At the r²SCAN+U+rVV10 level, C12H24Ca2CoN6O24 in P-1 shows a magnetic moment per atom of 0.04 Bohr magnetons per atom.
At the r2SCAN level, ZnMn10N8 in C2/m, no. 12 shows a magnetic moment per atom of 0.00 Bohr magnetons per atom.
At the r2SCAN level, FeGe2 in Fm-3m, no. 225 shows a maximum on-site magnetic moment of 2.26 Bohr magnetons, a magnetization of 0.00 T, a spin polarization ratio at the Fermi energy (absolute value) of 0.00 % and an energy gain of the FM state over the most stable alternative spin configuration of -62 meV per magnetic atom. When FeGe2 (I4/mcm) is measured, the ordered moment is 1.2 μB (for Fe).
According to r2SCAN, TiNbCr4 in F-43m, no. 216 has a bulk modulus of 228 GPa.
According to r²SCAN+rVV10, FeSn2 in I4/mcm (-1.6% biaxial strain in the (001) plane) has a density of electronic states g(E) within roughly 0.2 eV on either side of the Fermi level of 0.429 states/eV per atom, a spin polarisation near the Fermi level of -5.89 % and a highest spin magnetic moment among all atomic sites of 2.244 Bohr magnetons. In the lab, unstrained FeSn2 (tetragonal, I4/mcm) shows an ordered moment of 1.6 μB (for Fe, neutron diffraction).
According to r2SCAN, Sr2NiO4 in Fd-3m, no. 227 has a magnetic moment per atom of 0.57 Bohr magnetons per atom.
According to r2SCAN, FeZnGe in Pmmm, no. 47 has a C11 of 176 GPa, a C12 of 67.2 GPa, a C13 of 67.6 GPa, a C22 of 228 GPa, a C23 of 9.0 GPa and a C33 of 168 GPa.
According to r2SCAN, NiRh3Ga2 in P4/mmm, no. 123 has a mean Ni Bader volume of 10.4 Å3, a mean Rh Bader volume of 15.8 Å3 and a mean Ga Bader volume of 10.6 Å3.
According to r²SCAN + spin-orbit coupling, Ta2NiSe7 in C2/m, no. 12 (remark: The undoped crystal's own electrons and holes change the coefficient by 10 μV/K or more up to 10²⁰ per cm³ at 300 K, up to 10²¹ at 600 K and up to 10²¹ at 900 K, and the second set's often at heavier doping and lower temperature too. Those values, of which some even have their sign reversed, hang on the overlap, and on giving electrons and holes the same relaxation time. r2SCAN can close a real gap. HSE06 gives these bands no gap) has a 300 K undoped thermopower along the axis of third-highest σ of 18 μV/K, a 600 K undoped thermopower along the axis of third-highest σ of 46 μV/K and a 900 K undoped thermopower along the axis of third-highest σ of 67 μV/K.
At the r²SCAN+rVV10 level, cubic Li3Bi in Fm-3m shows a bulk modulus of 31 GPa.
At the HSE06 level, Mg_In in Sr3In2P4 in Pnnm, no. 58 (remark: further charges may be stable) shows a charge-state transition level (0/-) referenced to the VBM of 0.02 eV and a charge-state transition level (0/-) under the CBM of 1.31 eV.
At the r2SCAN level, the (Ge_Si–C_Si) defect complex in β-Si3N4 (remark: the host may rearrange around C_Si–Ge_Si(-4); some electrons of C_Si–Ge_Si(-4) may be the host's own; C_Si–Ge_Si(-4) may not be converged) shows a metastable charge-state transition level (3-/4-) referenced to the VBM of 4.14 eV.